DFT results

Formula & Symmetry & Case & Theory & Result & experiment \\
\hline
tetragonal CdHgTe$_{2}$ & P-4m2, #115 & - & PET-OMAD-S (machine-learned potential) & lowest q = 0 optical phonon frequency ν$_{opt}$ (minus sign if imaginary) 16.91 1/cm & - \\
w-boron nitride & - & ε$_{biax}$ = +1.6% in the (11-20) plane, all other strains zero & DFT-PBE & electron effective mass 0.41 mₑ & - \\
trigonal InAl$_{2}$Sb$_{3}$ & P3m1, #156 & - & PBEsol+D3(BJ) & electron effective mass 0.05 mₑ & - \\
rhombohedral MgMnBr$_{6}$ & R3, #146 & - & r2SCAN+rVV10 & calculated smallest valence-to-conduction band separation at the same k-point 1.15 eV & - \\
Nb4BAs3 & R3m & - & DFT (r2SCAN) & net magnetization 0.0 μB per atom & - \\
trigonal MgCd$_{2}$Se$_{3}$ & P3m1, #156 & - & PET-OMAD-S (machine-learned potential) & isotropic shear modulus μ (Hill approximation) 13.65 GPa; Hill-averaged Young's modulus 37.49 GPa; C$_{11}$ 72.07 GPa; C$_{12}$ 40.43 GPa; C$_{13}$ 35.81 GPa; C$_{33}$ 75.20 GPa & - \\
Ti3Ru2CuSb3 & Imm2 & - & Slack's formula on r2SCAN's elastic constants & lattice thermal conductivity at room temperature from the Slack model 7.0 W/m-K & - \\
CsCl-type TiRu & - & - & DFT-PBE & V/N 15 A^3/atom & volume = 14.42 Å³/atom (diffraction) \\
rhombohedral KNa$_{4}$F$_{5}$ & R-3m, #166 & - & r2SCAN+U & calculated smallest valence-to-conduction band separation at the same k-point 7.09 eV & - \\
monoclinic Ga$_{2}$AlI$_{5}$ & P2$_{1}$/c, #14 & - & DFT (r2SCAN) & V/N 44 A^3/atom & - \\
rhombohedral zinc thioaluminate & R3m, #160 & - & HSEsol & calculated smallest valence-to-conduction band separation at the same k-point 1.86 eV; density 3.07 g/cc; E$_{hull}$ (compound itself excluded from the hull) 144 meV per atom & ZnAl2S4 (β', P63mc): density = 2.63 g/cm³ (298 K) \\
rhombohedral Au$_{5}$Ag & R32, #155 & - & DFT (r2SCAN) & V/N 18 A^3/atom & - \\
tetragonal CoZnAs & P4/nmm, #129 & - & DFT (r2SCAN) & density 7.82 g/cc; E$_{hull}$ (compound itself excluded from the hull) 26 meV per atom; cohesive energy (E$_{coh}$) 3.17 eV/atom; total density of states (TDOS) at E$_{F}$ 0.36 per eV per atom & - \\
monoclinic Ti$_{9}$O & C2/m, #12 & - & DFT-PBE & V/N 16 A^3/atom & - \\
rhombohedral Tl$_{2}$Sn$_{2}$Po$_{3}$ & R-3m, #166 & - & vdW-DF-cx & density 8.82 g/cc; E$_{hull}$ (compound itself excluded from the hull) 42 meV per atom; total density of states (TDOS) at E$_{F}$ 0.01 per eV per atom & - \\
tetragonal gold(I) iodide & P4$_{2}$/ncm, #138 & freestanding sheet, 1 monolayer & PBE+D3(BJ) & energy of cleavage 0.3 J/m² & - \\
gold & - & ε$_{biax}$ = +2% in the (001) plane, all other strains zero & DFT-PBEsol & phonon-induced electrical resistivity parallel to the basal plane at room temperature 3.105 micro-ohm cm; c-axis electron-phonon resistivity at room temperature 3.075 micro-ohm cm; λ 0.205; average distance an electron travels between collisions at room temperature 28.82 nm & unstrained Au (Fm-3m): electron–phonon coupling constant = 0.13 (femtosecond pump-probe reflectivity); unstrained Au (fcc, Fm-3m): resistivity = 2.4 μΩ cm (293 K), resistivity = 2.2 μΩ cm (300 K) \\
L10 TaIr & - & - & DFT-PBE & shear elastic modulus 111.7 GPa; E-modulus 295 GPa & - \\
rhombohedral TcC$_{4}$N$_{3}$ & R-3c, #167 & - & DFT (r2SCAN) & formation energy per atom 0.8 eV/atom & - \\
orthorhombic V$_{3}$ReB$_{4}$ & Pmm2, #25 & - & DFT (r2SCAN) & shear elastic modulus 234.2 GPa; E-modulus 563 GPa & - \\
orthorhombic Be$_{2}$PN$_{3}$ & Imm2, #44 & - & DFT-PBE & formation energy per atom -1.0 eV/atom & - \\
CuPt-ordered In$_{2}$AsSb & - & - & DFT-PBEsol & V/N 31 A^3/atom & - \\
LaAuGa & I41md & - & DFT (r2SCAN) & formation energy per atom -0.8 eV/atom & - \\
monoclinic Na$_{2}$Ir$_{3}$PdB$_{4}$ & C2, #5 & - & DFT (r2SCAN) & formation energy per atom -0.4 eV/atom & - \\
KCu8Se8 & Cmmm & wavelength: 633, thickness: 10 & DFT (r2SCAN) & minimum principal-axis plasma energy ħω_p,min 0.92 eV; middle principal plasma frequency normalised by the highest 0.99; energy width ΔE of the transparent range above the lowest plasmon resonance 0.18 eV; reflectance (633 nm) 40 %; plasmonic figure of merit −ε′/ε″ at 633 nm 0.00; CIE L* 41 & - \\
ilmenite-type magnesium metastannate & - & - & DFT (r2SCAN) & bulk modulus K 160 GPa & - \\
rock-salt germanium monosulfide & - & - & rev-vdW-DF2 & V/N 20 A^3/atom & GeS (Pnma): volume = 20.48 Å³/atom (diffraction) \\
Mg3In & Cmmm & - & DFT (r2SCAN) & formation energy per atom -0.1 eV/atom & - \\
BaHgPb & P63/mmc & - & DFT (r2SCAN) & density 8.47 g/cc; cohesive energy (E$_{coh}$) 2.41 eV/atom; total density of states (TDOS) at E$_{F}$ 0.069 per eV per atom & - \\
orthorhombic gallium monochloride & Cmcm, #63 & - & r2SCAN+rVV10 & density 3.69 g/cc; E$_{hull}$ (compound itself excluded from the hull) 157 meV per atom; cohesive energy (E$_{coh}$) 2.96 eV/atom & - \\
trigonal SiGe & P-3m1, #164 & (0001) plane strained biaxially by +3% & DFT (r2SCAN) & calculated VBM–CBM gap 0.0 eV & Si0.5Ge0.5 (alloy, amorphous): optical gap = 1.43 eV (film, hydrogenated a-Si,Ge:H, about 50 at.% Ge, magnetron sputtered, Tauc plot) \\
tetragonal BeCrCl$_{4}$ & P4$_{2}$/mcm, #132 & double counting: following, kelvin: 600 & PBEsol+DMFT at 600 K & DMFT magnetic-ion character of the band-edge states (lesser of the two edge values, 0 if there is no gap or a broad band defines it) 74 %; DMFT lasting moment m averaged over the Cr sites 4.0 Bohr magnetons & - \\